DFT results

compound & space group & method & remark & result & experimental value \\
\hline
Ba$_{2}$Gd(CO$_{3}$)$_{2}$F$_{3}$ & Pbcn, no. 60 & r2SCAN & - & highest phonon frequency 1585 cm-1; mean phonon frequency 436 cm-1; Debye temperature of the mean phonon frequency 836 K; widest phonon gap 331 cm-1; zero point energy 81.0 meV/atom; isochoric specific heat at 298 K 0.415 J/(g K) & - \\
ScCoGe & Pnma, no. 62 & r2SCAN & may be too low, without LO-TO splitting & highest phonon frequency 304 cm-1 & - \\
Mn$_{2}$Rh$_{2}$O$_{7}$ & Fd-3m, no. 227 & r2SCAN+U & has imaginary modes; may be too low, without LO-TO splitting & highest phonon frequency 772 cm-1 & - \\
chromium aluminum carbide MAX phase & P6$_{3}$/mmc, no. 194 & r2SCAN & - & highest phonon frequency 703 cm-1; mean phonon frequency 360 cm-1; Debye temperature of the mean phonon frequency 690 K; widest phonon gap 180 cm-1; zero point energy 66.9 meV/atom; isochoric specific heat at 298 K 0.538 J/(g K) & Debye temperature 673 K (polycrystal, calorimetric, low-temperature heat capacity) \\
Mn$_{2}$ZrGe$_{4}$O$_{12}$ & P4/nbm, no. 125 & r2SCAN+U & - & highest phonon frequency 884 cm-1; highest longitudinal phonon frequency at gamma 851 cm-1; mean phonon frequency 395 cm-1; Debye temperature of the mean phonon frequency 757 K; widest phonon gap 123 cm-1; zero point energy 73.4 meV/atom & - \\
BaLaCuS$_{3}$ & Pnma, no. 62 & r2SCAN+rVV10 & - & highest phonon frequency 308 cm-1; highest longitudinal phonon frequency at gamma 308 cm-1; mean phonon frequency 164 cm-1; Debye temperature of the mean phonon frequency 315 K; widest phonon gap 29 cm-1; zero point energy 30.5 meV/atom & - \\
GaOF & P4$_{1}$2$_{1}$2, no. 92 & r2SCAN & - & highest phonon frequency 819 cm-1; highest longitudinal phonon frequency at gamma 819 cm-1; mean phonon frequency 358 cm-1; Debye temperature of the mean phonon frequency 687 K; widest phonon gap 107 cm-1; zero point energy 66.6 meV/atom & - \\
Nb2TeS3 & Pm & r2SCAN+rVV10 & may be too low, without LO-TO splitting & highest phonon frequency 373 cm-1 & - \\
PdAsS & P2$_{1}$3, no. 198 & r2SCAN & - & highest phonon frequency 341 cm-1; mean phonon frequency 192 cm-1; Debye temperature of the mean phonon frequency 368 K; widest phonon gap 52 cm-1; zero point energy 35.7 meV/atom; isochoric specific heat at 298 K 0.324 J/(g K) & - \\
K$_{2}$FeC$_{4}$O$_{4}$ & Fddd, no. 70 & r2SCAN & - & highest phonon frequency 1934 cm-1; mean phonon frequency 479 cm-1; Debye temperature of the mean phonon frequency 918 K; widest phonon gap 1033 cm-1; zero point energy 89.0 meV/atom; isochoric specific heat at 298 K 0.793 J/(g K) & - \\
CoU$_{2}$S$_{5}$ & C2/c, no. 15 & r2SCAN & may be too low, without LO-TO splitting & highest phonon frequency 336 cm-1 & - \\
SrSiF6 & R-3m & r2SCAN & has imaginary modes & highest phonon frequency 840 cm-1; highest longitudinal phonon frequency at gamma 840 cm-1 & - \\
LaCuMnSe$_{3}$ & P2$_{1}$/m, no. 11 & r2SCAN & - & highest phonon frequency 208 cm-1; highest longitudinal phonon frequency at gamma 202 cm-1; mean phonon frequency 123 cm-1; Debye temperature of the mean phonon frequency 237 K; widest phonon gap 0 cm-1; zero point energy 23.0 meV/atom & - \\
Ba$_{3}$Bi$_{2}$FeO$_{9}$ & P-3m1, no. 164 & r2SCAN+U & may be too low, without LO-TO splitting & highest phonon frequency 616 cm-1 & - \\
HgCdO$_{2}$ & R-3m, no. 166 & r2SCAN & - & highest phonon frequency 724 cm-1; highest longitudinal phonon frequency at gamma 706 cm-1 & - \\
Y$_{3}$RuO$_{6}$ & R-3, no. 148 & r2SCAN & - & highest phonon frequency 659 cm-1; mean phonon frequency 331 cm-1; Debye temperature of the mean phonon frequency 635 K; widest phonon gap 15 cm-1; zero point energy 61.5 meV/atom; isochoric specific heat at 298 K 0.427 J/(g K) & - \\
rubidium hexachloroplatinate & Fm-3m, no. 225 & r2SCAN+rVV10 & - & highest phonon frequency 344 cm-1; mean phonon frequency 157 cm-1; Debye temperature of the mean phonon frequency 302 K; widest phonon gap 124 cm-1; zero point energy 29.2 meV/atom; isochoric specific heat at 298 K 0.364 J/(g K) & - \\
LaAl$_{4}$ & I4/mmm, no. 139 & r2SCAN & - & highest phonon frequency 386 cm-1; mean phonon frequency 207 cm-1; Debye temperature of the mean phonon frequency 398 K; widest phonon gap 43 cm-1; zero point energy 38.6 meV/atom; isochoric specific heat at 298 K 0.458 J/(g K) & - \\
NaBa$_{3}$TaS$_{6}$ & R-3c, no. 167 & r2SCAN+rVV10 & - & highest phonon frequency 374 cm-1; mean phonon frequency 167 cm-1; Debye temperature of the mean phonon frequency 321 K; widest phonon gap 40 cm-1; zero point energy 31.1 meV/atom; isochoric specific heat at 298 K 0.318 J/(g K) & - \\
BaSr4Te5 & I4/mmm & r2SCAN+rVV10 & - & highest phonon frequency 166 cm-1; highest longitudinal phonon frequency at gamma 166 cm-1; mean phonon frequency 94 cm-1; Debye temperature of the mean phonon frequency 180 K; widest phonon gap 0 cm-1; zero point energy 17.4 meV/atom & - \\
CuAlOSe & P4/nmm, no. 129 & r2SCAN & has imaginary modes; may be too low, without LO-TO splitting & highest phonon frequency 703 cm-1 & - \\
Cs$_{6}$K$_{3}$AlSb$_{4}$ & P6$_{3}$/mmc, no. 194 & r2SCAN+rVV10 & - & highest phonon frequency 305 cm-1; highest longitudinal phonon frequency at gamma 305 cm-1; mean phonon frequency 83 cm-1; Debye temperature of the mean phonon frequency 159 K; widest phonon gap 113 cm-1; zero point energy 15.4 meV/atom & - \\
AlCrGeO$_{6}$ & P4$_{2}$nm, no. 102 & r2SCAN+U & may be too low, without LO-TO splitting & highest phonon frequency 805 cm-1 & - \\
BaCaF$_{2}$ & R-3m, no. 166 & r2SCAN & may be too low, without LO-TO splitting & highest phonon frequency 344 cm-1 & - \\
Cu$_{2}$MgO$_{4}$ & I4$_{1}$/a, no. 88 & r2SCAN & - & highest phonon frequency 708 cm-1; mean phonon frequency 385 cm-1; Debye temperature of the mean phonon frequency 739 K; widest phonon gap 34 cm-1; zero point energy 71.7 meV/atom; isochoric specific heat at 298 K 0.599 J/(g K) & - \\
Ag$_{7}$In & Fm-3m, no. 225 & r2SCAN & - & highest phonon frequency 165 cm-1; mean phonon frequency 101 cm-1; Debye temperature of the mean phonon frequency 195 K; widest phonon gap 0 cm-1; zero point energy 18.9 meV/atom; isochoric specific heat at 298 K 0.224 J/(g K) & - \\
Li$_{2}$PaWO$_{6}$ & P-1, no. 2 & r2SCAN & may be too low, without LO-TO splitting & highest phonon frequency 760 cm-1 & - \\
CoRhTiSe4 & Cm & r2SCAN & may be too low, without LO-TO splitting & highest phonon frequency 326 cm-1 & - \\
2H-lead(II) iodide & - & r2SCAN+rVV10 & - & highest phonon frequency 127 cm-1; highest longitudinal phonon frequency at gamma 125 cm-1; mean phonon frequency 65 cm-1; Debye temperature of the mean phonon frequency 125 K; widest phonon gap 9 cm-1; zero point energy 12.1 meV/atom & Debye temperature 99.4 K (CdI2 type, 298 K, from elastic constants, Hill average from single-crystal constants, Brillouin scattering) \\
Ca$_{2}$GaGeN & P2$_{1}$/m, no. 11 & r2SCAN & may be too low, without LO-TO splitting & highest phonon frequency 679 cm-1 & - \\
Cu$_{2}$InGaTe$_{2}$Se$_{2}$ & C2, no. 5 & r2SCAN+rVV10 & - & highest phonon frequency 228 cm-1; highest longitudinal phonon frequency at gamma 227 cm-1; mean phonon frequency 134 cm-1; Debye temperature of the mean phonon frequency 258 K; widest phonon gap 0 cm-1; zero point energy 25.0 meV/atom & - \\
BaCa(CO3)2 & P321 & r2SCAN & - & highest phonon frequency 1557 cm-1; highest longitudinal phonon frequency at gamma 1557 cm-1; mean phonon frequency 524 cm-1; Debye temperature of the mean phonon frequency 1005 K; widest phonon gap 359 cm-1; zero point energy 97.4 meV/atom & - \\